According to r²SCAN, SrLa5Mg6 in Immm has a C11 of 67.9 GPa, a C12 of 24.7 GPa, a C13 of -0.1 GPa, a C22 of 39.9 GPa, a C23 of 26.1 GPa and a C33 of 67.6 GPa.
At the r2SCAN+rVV10 level, the (20-1) surface of V2Se3 in C2/m (ending in Se over Se and Se) shows a surface energy of 0.18 J/m².
At the r2SCAN+rVV10 level, Fr2IF in P4/nmm shows a Fr–F nearest-neighbor distance of 2.78 angstrom and a Fr–I nearest-neighbor distance of 4.01 angstrom.
According to r²SCAN, GaY3O in Cmcm has a heat of formation of -1.58 eV per atom.
According to r2SCAN+rVV10, C6H8CdN10O4 in C2/c has a calculated smallest direct gap of 4.62 eV.
According to r2SCAN+rVV10, ordered Cd0.75Zn0.25Te in P-43m has a specific heat (300 K) of 0.214 J/g·K.
According to HSE06, SnGe2O6 in C2/c has a calculated smallest direct gap of 4.33 eV, a calculated SOC-corrected band gap of 4.22 eV and a calculated min. direct gap (incl. SOC) of 4.33 eV.
At the SevenNet-0 (machine-learned potential) level, MgGeIn2Sb2O8 in Cm (remark: doubtful: it relaxed to a cell whose proportions differ from the given one's by over 8%) shows a V/N of 16.4 A^3/atom.
According to r2SCAN+rVV10, Sn4SbTe5 in I4/m has an unscreened plasma energy of the conduction electrons of 3.94 eV, a lowest plasmon energy of 5.47 eV, a Q_LSP (−ε′/ε″) at 633 nm of 0.87, a solar energy absorption of an opaque layer of 27 %, a fraction of daylight transmitted by a 10-nm-thick film of 14 % and a spectral extent of optical hyperbolicity of 0.00 eV.
According to PBEsol, MgZn3Ge4As8 in P1 (on the lattice of MgZn3Si4As8) has a wavenumber of the lowest-lying optical phonon at the Brillouin zone centre (negative if imaginary) of 42.60 1/cm.
According to r2SCAN shifted to the HSE06 gap, InLi4F7 in F-43m has a direct absorption onset at α = 10 μm⁻¹ of 8.75 eV, a linear absorption coefficient (direct transitions, 589 nm) of 0.00 per μm and a maximum theoretical PV efficiency for a 0.5-micrometer-thick absorber (direct absorption only) of 0.0 %.
At the r2SCAN+rVV10 level, C3H8O6P2Zn in P21/c shows a V_zz at the Zn nucleus of 2.15 ×10²¹ V/m², an asymmetry parameter of the electric field gradient at Zn of 0.99, a magnitude of e²qQ/h at the Zn site of 6.35 MHz and a highest Zn NQR frequency of 1.68 MHz.
At the PBEsol level, NiInLi2F8 in Cmmm (pressure: 9 GPa) shows a calculated energy gap of 0.40 eV.
At the r²SCAN level, a Cu(i) center in ordered W0.25Mo0.75 in Fm-3m (remark: sensitive to the k-mesh) shows a binding energy of a single interstitial Cu atom of -6.85 eV.
According to r²SCAN, SnIn3Rh3 in R-3m has a ratio of absorption cross-section to particle volume for a small sphere suspended in water at wavelengths of 400 to 700 nm of 26 μm²/μm³ and a ratio of absorption cross-section to particle volume for a small sphere suspended in water at wavelengths of 700 to 1350 nm of 7.7 μm²/μm³.
At the r²SCAN level, SrPd3P in P4mm shows an Im ε_inter at ħω = 3 eV of 9.6 and an Im ε_inter at ħω = 5 eV of 3.7.
According to r2SCAN and r2SCAN+rVV10, C2H9NO6P2 in P-1 (remark: has imaginary modes) has an electronic dielectric constant of 2.53, a refractive index (RI) of 1.59, a birefringence Δn of 0.035, a sub-gap reflectivity R of 0.052, an α_e of 14.0 Å³ per formula unit and a wavenumber of the highest-lying longitudinal polar phonon of 3417 1/cm.
According to PBEsol, CrZrHf2N4 in Pmmm has a magnetization M of 0.30 μ_B/atom.
According to r²SCAN, AlZnHf4 in C2/m has a V/N of 19.9 A^3/atom.
According to r2SCAN+rVV10, PuSrTl2S4 in P2/m has an effective mass of holes along c* of 0.42 m_e, a m_h* (∥ b) of 0.77 m_e and a hole effective mass along the a axis of 1.5 m_e.
Measurements on bulk TeO2 (alpha-TeO2 (paratellurite), P41212) find a smallest direct gap of 3.79 eV (powder, diffuse reflectance spectroscopy). According to HSE06, the (010) surface of TeO2 in Fdd2 (13.2 Å film) has a calculated minimum direct band gap of 4.833 eV.
At the r²SCAN level, AgRh4La2Sb3 in P-4m2 shows an unscreened plasma energy of the conduction electrons of 3.03 eV, a smallest eigenvalue of the unscreened plasma frequency tensor of 2.39 eV, a lowest plasmon energy of 13.51 eV, a solar energy absorption of an opaque layer of 48 %, a fraction of daylight transmitted by a 10-nm-thick film of 27 % and a spectral extent of optical hyperbolicity of 0.00 eV.
According to r²SCAN, KYO2 in R-3m (at 600 K) has a median velocity of phonons carrying heat along the best-conducting direction of 2.6 km s⁻¹ and a median τ of heat-carrying phonons along the κ_max direction of 2.2 ps.
At the HSE06 + spin-orbit coupling level, orthorhombic silicon phosphide in Cmc2_1 shows an undoped electrical conductivity over relaxation time along the a axis at 900 K of 0.00019 ×10¹⁸ per Ω m s, an undoped electrical conductivity over relaxation time along the b axis at 900 K of 0.00012 ×10¹⁸ per Ω m s and an intrinsic σ/τ along c at 900 K of 7.9e-05 ×10¹⁸ per Ω m s.
According to r²SCAN, ZnCu2O4 in Pbcm has a r2SCAN band gap without spin-orbit coupling of 0.32 eV.
At the r2SCAN+rVV10 level, Sn3AsTeS in P2_1/m shows an Im ε_inter at ħω = 0.5 eV of 44, an Im ε_inter at ħω = 0.75 eV of 11, an Im ε_inter at ħω = 1 eV of 6.6, an Im ε_inter at ħω = 1.25 eV of 8.4, an Im ε_inter at ħω = 1.5 eV of 15 and an Im ε_inter at ħω = 2 eV of 18.
According to r2SCAN+U and HSE06, NbCrCa2O6 in P2_1/c has a wavenumber of the highest-lying longitudinal polar phonon of 790 1/cm.
At the r2SCAN+rVV10 level, TaTl3SeS3 in R3m shows a valence-band hole effective mass within the ab plane of 0.71 m_e and a c-axis hole effective mass of 1.4 m_e.
At the r²SCAN level, YLa2SbO7 in Imma shows an electron m* (∥ c) of 0.52 m_e, an effective electron mass in the b direction of 0.56 m_e and an effective mass of electrons along the crystallographic a axis of 0.63 m_e.
According to r²SCAN, Zr2Se3 in P-31c has a Zr–Se nearest-neighbor distance of 2.71 angstrom.
According to r2SCAN + spin-orbit coupling, electrons in the conduction band of Sn2CaO4 in Imma has a maximum PF/τ at 300 K with a Seebeck coefficient of at least 100 μV/K in magnitude of 12 ×10¹⁰ W/(m K² s).
According to r²SCAN, Ag2Mg15Sr2 in R-3m has an unscreened plasma energy of the conduction electrons of 4.17 eV, a smallest eigenvalue of the unscreened plasma frequency tensor of 3.73 eV, a lowest plasmon energy of 9.85 eV, a Q_LSP (−ε′/ε″) at 633 nm of 1.3, a solar energy absorption of an opaque layer of 21 % and a fraction of daylight transmitted by a 10-nm-thick film of 27 %.